GaGeBi2 (No. 225) by HSE12s+SOC -> V/N 25.9 Å^3/atom
zinc-blende InP (F-43m) by r2SCAN+rVV10 -> V/N 25.5 Å^3/atom; vs measured: volume 25.41 Å³/atom (diffraction)
CaRu2GeAs (I4mm) by DFT-HSE06 -> V/N 17.8 Å^3/atom
Lu2Ba2O5 (No. 123), 4 GPa by DFT-r2SCAN -> V/N 16.6 Å^3/atom
CoPd4Sn5 (P4/mmm) by DFT-PBEsol -> V/N 17.5 Å^3/atom
Cu2Pt5Zr (No. 139) by DFT-r2SCAN -> V/N 14.9 Å^3/atom
KSeO2Cl (No. 11) by DFT (LDA) -> V/N 20.2 Å^3/atom
AuZr2 (No. 139) by DFT-r2SCAN -> V/N 21.1 Å^3/atom; vs measured: volume 20.52 Å³/atom (diffraction)
RuMn2Ba3O9 (No. 160) by r2SCAN+U -> V/N 13.4 Å^3/atom
CuPaP2 (No. 139) by DFT-r2SCAN -> V/N 16.9 Å^3/atom
Sc2YTl3Te6 (No. 12) by r2SCAN+rVV10 -> V/N 32.1 Å^3/atom
SnIn2S (No. 122), -1.5% biaxial strain parallel to (001) by DFT-PBEsol -> V/N 30.1 Å^3/atom
GaAgSTe (No. 24) by AM05 -> V/N 25.7 Å^3/atom
P4Te3 (No. 166), 1.5 GPa by r2SCAN+D3(BJ) -> V/N 21.5 Å^3/atom
Al4CaTe7 (No. 31) by r2SCAN+rVV10 -> V/N 34.4 Å^3/atom
U2Am3O10 (C2/m) by r2SCAN+U -> V/N 13.2 Å^3/atom
Cu3Sb0.75As0.25S4 (I-42m), random alloy by DFT-r2SCAN (remark: The semilocal gap was 0.08 eV narrower at other k-points than at the end members' valleys, so the gap is too wide by about that) -> V/N 19.1 Å^3/atom
Au4PdCa (No. 216) by DFT-r2SCAN -> V/N 19.3 Å^3/atom
Ga5Ag4Ca2 (No. 71) by DFT-r2SCAN -> V/N 20.0 Å^3/atom
HfZr2Mn8Al (P3m1) by DFT-r2SCAN -> V/N 15.6 Å^3/atom
KNi2CoO6 (P1) by r2SCAN+U -> V/N 12.2 Å^3/atom
HfNH (No. 166) by r2SCAN+rVV10 -> V/N 10.5 Å^3/atom
PbMgCd4O8H6F4 (No. 6) by r2SCAN+rVV10 -> V/N 10.7 Å^3/atom
YHf2Zr3N6 (C2/m) by DFT-r2SCAN -> V/N 12.3 Å^3/atom